Computed values

non-crystalline (TiO2)0.573(GeO2)0.385(Al2O3)0.042 | r²SCAN+rVV10 (remark: a learned potential made the glass) | density 3.935 g/cm³ | Young's modulus 95.984 GPa | mean coordination of the cations 4.941 | mean bond length 1.866 Å | formation energy -2.679 eV/atom
Y12Ru6Bi (space group Im-3) | r2SCAN meta-GGA | net spin moment (with spin-orbit coupling) 1.69 μB per formula unit
PdCuAuGa (space group Pmmm) | r2SCAN meta-GGA | states at the Fermi level 0.43 per eV per atom
AgAuBr2Cl2 (space group P-1) | HSE06+D3(BJ) | computed smallest direct gap 1.445 eV
Y5Au2Si2 (yttrium gold silicide) (space group Cmce) | r2SCAN meta-GGA | states at Fermi level with spin-orbit coupling 0.73 per eV per atom
ZnSiP (space group C2/m), electrons | HSE06+SOC | Seebeck coefficient at 600 K (doping 1e+18 per cm³) -280 μV/K | Seebeck coefficient at 600 K (doping 1e+19 per cm³) -267 μV/K | Seebeck coefficient at 600 K (doping 1e+20 per cm³) -123 μV/K | Seebeck coefficient at 600 K (doping 1e+21 per cm³) -80 μV/K
Sc2Te3 (scandium telluride) (space group R-3) | r²SCAN+rVV10 (remark: without LO-TO splitting) | highest zone-center phonon 281 cm-1
BaBi2Se4 (space group Cmcm), electrons | HSE06+SOC | Seebeck coefficient at 600 K (doping 1e+18 per cm³) -290 μV/K | Seebeck coefficient at 600 K (doping 1e+19 per cm³) -179 μV/K | Seebeck coefficient at 600 K (doping 1e+20 per cm³) -71 μV/K
NaSb5O8 (space group P-1) | HSE06 hybrid DFT | computed least direct gap 3.73 eV | computed band gap with spin-orbit coupling 3.64 eV | computed least direct gap with spin-orbit coupling 3.71 eV
Ca2CuIrN2 (calcium copper iridium nitride) (space group Pmmm) | r2SCAN meta-GGA | reflectance (450 nm) 35 % | reflectance (550 nm) 39 % | reflectance (633 nm) 43 % | reflectance (650 nm) 43 %
Cd4Zn2SeS3Te2 (space group C2), -1.5% biaxial strain in the (001) plane | Stillinger-Weber (force field) | lowest optical phonon at the zone centre (negative if imaginary) 75.18 cm⁻¹
SrPd2F8 (space group C2/m) | r2SCAN meta-GGA | electron density of states mass 13 m_e | effective density of conduction states at 300 K 1.2e+21 per cm³ | distance to the next conduction band of its spin 0.01 eV | hole mass 2.5 m_e | hole density of states mass 12 m_e | effective density of valence states at 300 K 1e+21 per cm³
InTa2N2 (indium tantalum nitride) (space group P3m1) | r2SCAN meta-GGA | largest atomic moment 0.12 μB | magnetisation 0.09 T | size of the spin polarisation at Fermi level 67 %
MnTiN2 (manganese titanium nitride) (space group Pnma) | r2SCAN meta-GGA | magnetic moment 0.00 μB/atom
BaCu2P2 (space group I4/mmm), (101) surface, 11.3 Å film | DFT (PBEsol) | density of states within about 0.2 eV of the Fermi level 0.532 states/eV per atom
CrB-type MnB | r2SCAN meta-GGA | resistivity times mean free path along worst axis 20.2 ×10⁻¹⁶ Ω m² | spin polarisation of current 25 %
Cs2Ac2NpSe6 (cesium actinium neptunium selenide) (space group C2/m) | r²SCAN+rVV10 | energy above hull 45 meV/atom | cohesive energy 4.70 eV/atom | density 5.50 g/cm³ | formation energy with spin-orbit coupling -1.937 eV/atom
V2O3(SeO4)2 (space group C2/c), V vacancy, in equilibrium with the phases into which the crystal would decompose | r²SCAN with HSE06 band edges | formation energy with Fermi level at valence band top (charge +2) 0.60 eV | formation energy with Fermi level at valence band top (charge 0) 2.93 eV | formation energy with Fermi level at valence band top (charge -2) 7.05 eV | formation energy with Fermi level at valence band top (charge -3) 11.65 eV
CuAlSnSe4 (copper aluminum tin selenide) (space group I-4), (001)-plane biaxial strain: +2% | HSE06 hybrid DFT | computed smallest direct gap 1.843 eV | energy relative to the unstrained cell 2.598 meV/atom | mean in-plane stress, positive in tension 0.804 GPa
Cs2CdGe3S8 (space group P212121) | revTPSS | lattice constant a 7.522 Å | lattice constant b 13.561 Å | lattice constant c 17.164 Å [experiment: a = 7.419, b = 12.51, c = 17.084 Å (293 K, diffraction, on the paper's own axes)]
Zr3PoCl7 (space group P1) | r²SCAN+rVV10 | energy above hull 14 meV/atom | cohesive energy 4.59 eV/atom | density 3.88 g/cm³ | formation energy with spin-orbit coupling -1.890 eV/atom
AlTi7N8 (aluminum titanium nitride) (space group Fm-3m), Co in dilute solid solution | r2SCAN meta-GGA (remark: it replaces Al) | heat of solution at saturation -0.20 eV | change of volume 1.4 Å³ per solute atom | solute moment 2.0 μB
Sc2HfSi2 (scandium hafnium silicide) (space group P4/mbm) | r2SCAN meta-GGA | shear modulus 71.7 GPa | Young's modulus 176 GPa | Poisson ratio 0.23 | density 5.70 g/cm³ | hydrostatic bulk modulus 103 GPa | universal anisotropy index 0.74
Lu2Ti1.3Sn0.7O7 (space group Fd-3m), disordered solid solution | r2SCAN meta-GGA | formation energy -3.31 eV/atom